1. Li₂Mg[B₆O₇(OH)₆]₂·2H₂O (#2): r2SCAN+rVV10 bulk over shear modulus 1.55, longitudinal sound speed 5.44 km/s, transverse sound speed 3.20 km/s, mean sound speed 3.55 km/s, Debye temperature 517 K, minimum lattice thermal conductivity 1.6 W/(m K)
2. Ca2Au2Al6Si3 (I4mm): r2SCAN (remark: metallic, and in good metals electrons carry most of the heat) bulk over shear modulus 2.43, longitudinal sound speed 5.26 km/s, transverse sound speed 2.71 km/s, mean sound speed 3.03 km/s, Debye temperature 339 K, minimum lattice thermal conductivity 0.84 W/(m K)
3. pyrochlore Sc₂Mn₂O₇: r2SCAN+U bulk over shear modulus 1.70, longitudinal sound speed 9.25 km/s, transverse sound speed 5.31 km/s, mean sound speed 5.90 km/s, Debye temperature 814 K, minimum lattice thermal conductivity 2.4 W/(m K)
4. polar orthorhombic hafnium oxide (#29): r2SCAN bulk over shear modulus 1.87, longitudinal sound speed 6.03 km/s, transverse sound speed 3.37 km/s, mean sound speed 3.75 km/s, Debye temperature 500 K, minimum lattice thermal conductivity 1.4 W/(m K); vs expt.: HfO2 (P21/c): Debye temperature = 484 K (polycrystal, from elastic constants, from sonic-resonance elastic moduli)
5. TaBa₃LiO₆ (#167): r2SCAN bulk over shear modulus 2.96, longitudinal sound speed 4.54 km/s, transverse sound speed 2.19 km/s, mean sound speed 2.46 km/s, Debye temperature 290 K, minimum lattice thermal conductivity 0.78 W/(m K)
6. Ta₆AlC₃S₆ (#12): r2SCAN (remark: metallic, and in good metals electrons carry most of the heat) bulk over shear modulus 1.61, longitudinal sound speed 5.13 km/s, transverse sound speed 2.99 km/s, mean sound speed 3.32 km/s, Debye temperature 399 K, minimum lattice thermal conductivity 1.0 W/(m K)
7. MgSr₃GeN₄ (#52): r2SCAN bulk over shear modulus 1.81, longitudinal sound speed 5.46 km/s, transverse sound speed 3.08 km/s, mean sound speed 3.43 km/s, Debye temperature 402 K, minimum lattice thermal conductivity 1.0 W/(m K)
8. MnZn₃Se₄ (#121): r2SCAN bulk over shear modulus 2.48, longitudinal sound speed 4.34 km/s, transverse sound speed 2.23 km/s, mean sound speed 2.49 km/s, Debye temperature 260 K, minimum lattice thermal conductivity 0.60 W/(m K)
9. pyrochlore ytterbium stannate: r2SCAN bulk over shear modulus 1.81, longitudinal sound speed 6.20 km/s, transverse sound speed 3.50 km/s, mean sound speed 3.89 km/s, Debye temperature 499 K, minimum lattice thermal conductivity 1.4 W/(m K)
10. Al₈PtY₂ (#123): r2SCAN (remark: metallic, and in good metals electrons carry most of the heat) bulk over shear modulus 1.35, longitudinal sound speed 6.24 km/s, transverse sound speed 3.81 km/s, mean sound speed 4.21 km/s, Debye temperature 473 K, minimum lattice thermal conductivity 1.1 W/(m K)
11. CaLa5Se8 (I-4): r2SCAN+rVV10 (remark: metallic, and in good metals electrons carry most of the heat) bulk over shear modulus 2.08, longitudinal sound speed 4.21 km/s, transverse sound speed 2.28 km/s, mean sound speed 2.55 km/s, Debye temperature 255 K, minimum lattice thermal conductivity 0.55 W/(m K)
12. FeV₃P₆O₂₄ (#146): r2SCAN+U bulk over shear modulus 1.42, longitudinal sound speed 6.36 km/s, transverse sound speed 3.83 km/s, mean sound speed 4.24 km/s, Debye temperature 542 K, minimum lattice thermal conductivity 1.4 W/(m K)
13. PbNiLu (#189): r2SCAN (remark: metallic, and in good metals electrons carry most of the heat) bulk over shear modulus 1.99, longitudinal sound speed 3.64 km/s, transverse sound speed 1.99 km/s, mean sound speed 2.22 km/s, Debye temperature 245 K, minimum lattice thermal conductivity 0.58 W/(m K)
14. W₂Ta₅Ti (#139): r2SCAN (remark: metallic, and in good metals electrons carry most of the heat) bulk over shear modulus 3.81, longitudinal sound speed 4.22 km/s, transverse sound speed 1.86 km/s, mean sound speed 2.10 km/s, Debye temperature 242 K, minimum lattice thermal conductivity 0.66 W/(m K)
15. Sr2NiPdO5 (Cmc21): r2SCAN+U bulk over shear modulus 1.89, longitudinal sound speed 4.99 km/s, transverse sound speed 2.78 km/s, mean sound speed 3.09 km/s, Debye temperature 388 K, minimum lattice thermal conductivity 1.0 W/(m K)
16. GaMg₅ (#65): r2SCAN (remark: metallic, and in good metals electrons carry most of the heat) bulk over shear modulus 1.86, longitudinal sound speed 5.45 km/s, transverse sound speed 3.05 km/s, mean sound speed 3.39 km/s, Debye temperature 367 K, minimum lattice thermal conductivity 0.85 W/(m K)
17. magnesium sulfate (#216): r2SCAN bulk over shear modulus 4.99, longitudinal sound speed 7.13 km/s, transverse sound speed 2.83 km/s, mean sound speed 3.21 km/s, Debye temperature 353 K, minimum lattice thermal conductivity 0.97 W/(m K)
18. NiInS2 (Cc): r2SCAN bulk over shear modulus 3.83, longitudinal sound speed 4.45 km/s, transverse sound speed 1.96 km/s, mean sound speed 2.21 km/s, Debye temperature 240 K, minimum lattice thermal conductivity 0.62 W/(m K)
19. GaZn₄Ag (#12): r2SCAN (remark: metallic, and in good metals electrons carry most of the heat) bulk over shear modulus 3.18, longitudinal sound speed 3.54 km/s, transverse sound speed 1.67 km/s, mean sound speed 1.87 km/s, Debye temperature 223 K, minimum lattice thermal conductivity 0.61 W/(m K)
20. Cr₆TiP₄ (#187): r2SCAN (remark: metallic, and in good metals electrons carry most of the heat) bulk over shear modulus 1.45, longitudinal sound speed 6.91 km/s, transverse sound speed 4.15 km/s, mean sound speed 4.59 km/s, Debye temperature 586 K, minimum lattice thermal conductivity 1.6 W/(m K)
21. CrPdTe₄ (#12): r2SCAN+rVV10 (remark: metallic, and in good metals electrons carry most of the heat) bulk over shear modulus 2.70, longitudinal sound speed 3.00 km/s, transverse sound speed 1.50 km/s, mean sound speed 1.68 km/s, Debye temperature 170 K, minimum lattice thermal conductivity 0.39 W/(m K)
22. Ag₅Pt₇ (#25): r2SCAN (remark: metallic, and in good metals electrons carry most of the heat) bulk over shear modulus 3.24, longitudinal sound speed 3.98 km/s, transverse sound speed 1.86 km/s, mean sound speed 2.09 km/s, Debye temperature 248 K, minimum lattice thermal conductivity 0.68 W/(m K)
23. RbSbAs₂O₈ (#147): r2SCAN bulk over shear modulus 1.18, longitudinal sound speed 3.71 km/s, transverse sound speed 2.34 km/s, mean sound speed 2.58 km/s, Debye temperature 304 K, minimum lattice thermal conductivity 0.73 W/(m K)
24. FeMn₃S₆ (#148): r2SCAN (remark: metallic, and in good metals electrons carry most of the heat) bulk over shear modulus 1.51, longitudinal sound speed 5.18 km/s, transverse sound speed 3.07 km/s, mean sound speed 3.40 km/s, Debye temperature 389 K, minimum lattice thermal conductivity 0.93 W/(m K)